DFT results

Compound  Space group  System  Theory  Remark  Result  measured
rock-salt ScN  Fm-3m  +1.5% [111] uniaxial strain  DFT-HSE06  -  calculated Eg^dir 1.956 eV; E(ε) − E(0) 3.468 meV/atom; uniaxial stress (+ tensile, − compressive) 6.573 GPa  unstrained ScN (rock-salt, Fm-3m): smallest direct gap 2.1 eV
CSe2  Pbcn  -  HSE06+D3  -  calculated Eg^dir 3.162 eV; hole effective mass mh* harmonically averaged over directions 0.953 m_e  -
CdGeBr4  C2/m  2D form, 1-layer  HSE12s  -  calculated Eg^dir 3.940 eV  -
PbZn3SSe3  P3m1  in the CdZn3SSe3 lattice  LAK  -  calculated Eg^dir 1.953 eV  -
C3FN  P21/m  pressure: 3 GPa  HSE06+D3  -  calculated Eg^dir 5.741 eV; hole effective mass mh* harmonically averaged over directions 2.832 m_e  -
C6H16Cu2N2O12  P-1  pressure: 0.5 GPa  DFT (LDA)  -  calculated Eg^dir 0.507 eV  -
anti-ReO3 Cu3N  -  +1.8% shear, axes [001] and [110]  DFT-PBEsol  doubtful: the gap is so narrow that the bands may be crossed or inverted  calculated Eg^dir 0.542 eV  Cu3N (Pm-3m): smallest direct gap 1.79 eV (direct Tauc gap, N-rich film sputtered in pure N2 at 3.5 Pa, surface oxidised, transmission)
yttrium gallium aluminum nitride (YGa4AlN6)  P3m1  -  DFT-HSE06  -  calculated Eg^dir 3.044 eV  -
TiGeO4  Cmmm  in the SnGeO4 lattice  PBEsol0  -  calculated Eg^dir 3.065 eV  -
orthorhombic perovskite CaZrO3  -  -  DFT-HSE06  -  calculated Eg^dir 5.637 eV  -
CuGa3As2Te2  P-4m2  under biaxial strain of +1% in the (110) plane, other dimensions fixed  GW (G0W0 from r2SCAN)  -  calculated Eg^dir 0.558 eV  -
2H-MoTe2  P63/mmc  -1% uniaxial strain along [1-100]  DFT (LDA)  -  calculated Eg^dir 1.103 eV  MoTe2 (P63/mmc): smallest direct gap 1.06 eV (roughly, as the A exciton's energy, at an unstated temperature, by spectroscopic ellipsometry, on exfoliated multilayer flakes)
cesium lithium scandium chloride (Cs2LiScCl6)  Fm-3m  -  DFT-HSE06  -  calculated Eg^dir 5.435 eV  -
calcium cadmium oxide (Ca3CdO4)  R-3m  -  DFT-r2SCAN  -  calculated Eg^dir 3.073 eV  -
Al4Se4TeS  Pmm2  -1.5% biaxial strain in the (100) plane  mBJ  -  calculated Eg^dir 3.191 eV  -
tin telluride (Sn2Te3)  P1  biaxially strained by +0.5% in the (001) plane  DFT-HSE06  -  calculated Eg^dir 1.020 eV; E(ε) − E(0) 0.196 meV/atom; ⟨σ∥⟩ (tension positive) 0.136 GPa  -
HgZnSSe  R3m  -  ωB97X  -  calculated Eg^dir 5.509 eV  -